DFT results

With r2SCAN meta-GGA, we obtain for tetragonal Ir2ThGe2 in P4/nmm a K0 of 189 GPa. With r2SCAN meta-GGA, we obtain for CaCoIn6 in P4/mmm a K0 of 53 GPa. Calculations on rhombohedral BiAu2Se in R-3m with GGA-PBEsol yield a K0 of 96 GPa. Calculations on hexagonal IrV2C in P63/mmc with r2SCAN meta-GGA yield a K0 of 293 GPa. With r²SCAN+U, we obtain for tetragonal NiAs2O4 in P42/mbc a K0 of 72 GPa. In experiments on FeOCl (FeOCl type, Pmmn), the bulk modulus is 45 GPa (6 K, XRD equation of state). Calculations on FeOCl in Pca21 with r²SCAN+U yield a K0 of 12 GPa. Calculations on orthorhombic V10SrO15 in Cmce with r²SCAN+U yield a K0 of 172 GPa. Calculations on tetragonal BiFe2Y5 in I4/mcm with r2SCAN meta-GGA yield a K0 of 54 GPa. Calculations on tetragonal Cu3RhMg4 in P4/mmm with r2SCAN meta-GGA yield a K0 of 88 GPa. Calculations on orthorhombic ordered NbNiGe0.5Si0.5 in Pmc21 with r2SCAN meta-GGA yield a K0 of 212 GPa. Calculations on orthorhombic HgAg2SiS2Te2 in Aem2 with PET-OMat-S (machine-learned potential) yield a K0 of 32 GPa. With r2SCAN meta-GGA, we obtain for monoclinic Ba4Ge5Si2 in P2/m a K0 of 44 GPa. When unstrained GaAs (F-43m) is measured, the bulk modulus is 75.3 GPa (293 K). With BLYP, we obtain for hexagonal GaAs in P63/mmc (in the AlAs lattice) a K0 of 77 GPa. With r2SCAN meta-GGA, we obtain for orthorhombic RhVP in Pnma a K0 of 201 GPa. With GGA-PBEsol, we obtain for trigonal Al2GaN2P in P3m1 a K0 of 135 GPa. With r2SCAN meta-GGA, we obtain for fluorite-type Al2Pt in Fm-3m a K0 of 143 GPa.